- ordered Ge$_{0.5}$Si$_{0.5}$O$_{2}$ [#152], O 1s photoelectron line: DFT-HSE06 core-electron binding energy (CEBE) measured from the VB top 527.45 eV
- Cu$_{2}$ZnSnS$_{4}$ (copper zinc tin sulphide) [#112], p-type transport: HSE06+SOC maximum power factor divided by relaxation time at room temperature 17 ×10¹⁰ W/(m K² s), maximum power factor divided by relaxation time at 600 K 41 ×10¹⁰ W/(m K² s), maximum power factor divided by relaxation time at 900 K 62 ×10¹⁰ W/(m K² s)
- Li$_{3}$P$_{7}$ (trilithium heptaphosphide) [#19], O dopant on a P site (O$_{\mathrm{P}}$), 4a site (0.03, 0.93, 0.23), most favorable growth conditions for the defect: r2SCAN with HSE06 band edges formation energy (charge +1, Fermi level at VBM) 1.47 eV, formation energy (charge 0, Fermi level at VBM) 2.44 eV, formation energy (charge -1, Fermi level at VBM) 3.44 eV
- GaIrO4 [I41md], (100) surface, ending in O over GaIrO2: DFT-r2SCAN vertical relaxation of surface oxygen (negative towards the centre of the slab) 0.04 angstrom
- PbTe$_{4}$Zn$_{2}$ [#121]: PET-OMAD-S (machine-learned potential) E$_{form}$ -0.20 eV atom⁻¹
- Ag$_{2}$MgSr$_{6}$ [#71]: DFT-r2SCAN 4d-projected local density of states at the Fermi level per eV per strontium atom 0.87, 4d-projected local density of states at the Fermi level per eV per silver atom 0.023
- ScZrRuPd [F-43m]: DFT-r2SCAN interband part of Im ε(ω) at a photon energy of 0.5 eV 37, interband part of Im ε(ω) at a photon energy of 0.75 eV 30, interband part of Im ε(ω) at a photon energy of 1 eV 41, interband part of Im ε(ω) at a photon energy of 1.25 eV 27, interband part of Im ε(ω) at a photon energy of 1.5 eV 22, interband part of Im ε(ω) at a photon energy of 2 eV 13
- rock-salt manganous oxide [#225]: SCAN (remark: without LO-TO splitting) highest optical phonon frequency at Γ 245 cm-1 [measured: highest zone-centre phonon 292 cm⁻¹ (antiferromagnetic, rhombohedrally distorted rocksalt, single crystal, 5 K, far-infrared reflectivity)]
- BaCa2V2O8 [R-3m]: r2SCAN shifted to the HSE06 gap direct absorption edge (α = 1 μm⁻¹) 5.33 eV, theoretical excess of the optical onset over the energy gap 0.23 eV, direct absorption edge (α = 10 μm⁻¹) 5.36 eV, optical absorption coefficient for vertical transitions at a wavelength of 589 nm 0.00 per μm, ideal solar cell efficiency η (thickness L = 0.5 μm, direct absorption) 0.0 %
- TeS$_{2}$ (tellurium disulfide) [#5], 3 GPa: r2SCAN+rVV10 lattice parameter a 7.234 angstrom, lattice parameter b 3.941 angstrom, cell parameter along the c axis 4.963 angstrom, mass density 4.500 g/cm³, mean nearest-neighbour distance 2.217 angstrom, shortest bond length from S to its first coordination sphere 2.075 angstrom
- NbS3-I [P-1], (001) surface, ending in 2 S over 2 S and Nb, from the bulk band edges: DFT-HSE06 surface electron affinity 4.24 eV
- LaNi4Zn [F-43m]: DFT-r2SCAN average Bader charge of La 1.27 e, average Bader charge of Ni -0.35 e, average Bader charge of Zn 0.12 e
- AlAs$_{4}$GaIn$_{2}$ [#156]: DFT-HSE06 theoretical lowest direct bandgap 0.720 eV
- As$_{2}$LaPd$_{7}$ [#139]: DFT-r2SCAN E$_{form}$ -0.55 eV atom⁻¹
- CaO$_{5}$Ti$_{2}$ [#55], Li dopant on a Ca site (Li$_{\mathrm{Ca}}$), in the growth limit that most favours this defect: r2SCAN with HSE06 band edges (remark: further charges may be stable) formation energy (charge +1, Fermi level at VBM) 1.73 eV, formation energy (charge 0, Fermi level at VBM) 2.19 eV, formation energy (charge -1, Fermi level at VBM) 3.28 eV
- orthorhombic GaO$_{5}$ScSr$_{2}$, for T = 600 K: DFT-r2SCAN κ$_{L}$ along a 1.9 W/(m K), κ$_{lat}$ (b axis) 1.9 W/(m K), κ$_{L}$ along c 1.9 W/(m K)
- Cd$_{4}$Se$_{6}$Si [#9], Sb dopant on a Si site (Sb$_{\mathrm{Si}}$), 1 out of 4: DFT-r2SCAN substitution energy 2.22 eV
- C$_{9}$H$_{14}$N$_{4}$NiS$_{4}$ [#2]: r2SCAN+rVV10 electric field gradient V$_{zz}$ at Ni -14.2 ×10²¹ V/m², EFG asymmetry (Ni) 0.03, unsigned quadrupole coupling constant (QCC) of Ni 55.5 MHz, maximum nickel nuclear quadrupole resonance (NQR) frequency 27.8 MHz
- CN$_{2}$V$_{2}$Zr [#44]: DFT-PBEsol minimum optical phonon frequency ω$_{min}$ at the Γ point (imaginary modes negative) 144.5 cm-1
- KSrAsO4·8H2O [I41md], holes: HSE06+SOC (remark: The holes are so heavy that they may hop rather than move in bands, which the calculation assumes) maximum power factor divided by relaxation time at room temperature 2.9 ×10¹⁰ W/(m K² s), maximum power factor divided by relaxation time at 600 K 2.5 ×10¹⁰ W/(m K² s), maximum power factor divided by relaxation time at 900 K 1.9 ×10¹⁰ W/(m K² s)
- Sc3Se5 [C2/m]: r2SCAN+rVV10 E$_{form}$ -1.82 eV atom⁻¹
- I-42d SiO2(001), distorted by relaxation, on I4/mmm WSi2(001): r2SCAN+rVV10 (remark: an idealized interface; this method failed its lab check) frozen-ion inverse interfacial capacitance 0.4 m²/F, interface contribution to EOT (frozen ions) 0.1 angstrom
- Ir2HfSn [P63/mmc]: DFT-r2SCAN E$_{form}$ -0.65 eV atom⁻¹
- CeCoIn$_{5}$ [#123]: DFT-r2SCAN average volume per atom 23.0 Å^3/atom [measured: volume 22.80 Å³/atom (diffraction)]
- cinnabar mercury(II) telluride, biaxial ε$_{∥}$ = +2%, (11-20) plane: DFT-PBEsol minimum optical phonon frequency ω$_{min}$ at the Γ point (imaginary modes negative) 18.71 cm-1
- Ga$_{2}$O$_{3}$ (gallium sesquioxide) [#194]: DFT-r2SCAN phonon free energy at 50 K 70 meV atom⁻¹, phonon free energy at 100 K 69 meV atom⁻¹, phonon free energy at 200 K 61 meV atom⁻¹, phonon free energy at 298 K 46 meV atom⁻¹, phonon free energy at 600 K -35 meV atom⁻¹, phonon free energy at 1000 K -197 meV atom⁻¹
- In2RuSe4 [P-3m1]: the learned potential PET-MAD, at its own relaxed structure and not DFT's volume V after geometry optimisation with a machine-learned force field 25.99 Å^3/atom, MLIP formation energy (MLIP-relaxed structures) -0.526 eV atom⁻¹, MLIP energy above competing phases (MLIP-relaxed structures) 94 meV atom⁻¹
- CuNaSe$_{4}$Te$_{2}$ [#121]: r2SCAN+rVV10 Fermi-level DOS including spin-orbit effects 0.32 per eV per atom
- CdPbF6 [R-3], on the lattice of MgPbF6: SevenNet-0 (machine-learned potential) minimum optical phonon frequency ω$_{min}$ at the Γ point (imaginary modes negative) 88.33 cm-1
- AsClSe [#156]: r2SCAN+rVV10 electron effective mass m* 0.32 m_0
- Fm-3m cesium fluoride (100) on Ia-3 yttrium oxide (110): r2SCAN+rVV10 with HSE06 band edges E$_{v}$(film) - E$_{v}$(substrate) -2.13 eV, E$_{c}$(film) - E$_{c}$(substrate) -0.459 eV
- AgCu2SbS4 [I-42m]: DFT-r2SCAN (remark: may be too low, without LO-TO splitting) phonon cutoff frequency 343 cm-1